When PbSiO3 (P2/c) is calculated with optB88-vdW, the theoretical E_gap is 3.1 eV. When CoSeS (Pmn21, orthorhombic) is calculated with r2SCAN meta-GGA, the closest Co–S contact distance is 2.30 Å and the closest Se–S contact distance is 2.31 Å. We ran r2SCAN meta-GGA on LaAgAl (C2/m, monoclinic) and found that its theoretical E_gap is 0.0 eV. When Pd3Sn (Pmmn, orthorhombic) is calculated with HSE06 hybrid DFT, the volume is 16 Å³ per atom. Experimentally, Pd3Sn (Pm-3m) has a volume of 15.71 Å³/atom (diffraction). We ran r2SCAN meta-GGA on TaCoP2 (Pnma, orthorhombic) and found that its electronic DOS at the Fermi energy is 0.43 per eV per atom. We ran r2SCAN meta-GGA on double half-Heusler Ti2FeNiSb2 and found that its r²SCAN bandgap excluding SOC is 0.76 eV. We ran r2SCAN meta-GGA on kyanite-type Al2GeO5 (P-1) (at 600 K) and found that its size of cubic forces relative to harmonic forces in per cent for classical thermal motion is 17, its % of heat-carrying phonon scattering from 4ph processes is 4 and its percentage contribution of tunneling to thermal conductivity is 11. We ran r2SCAN+rVV10 on C6H4CuN6O4 (C2/m, monoclinic) and found that its conduction-band effective mass along b is 40 mₑ.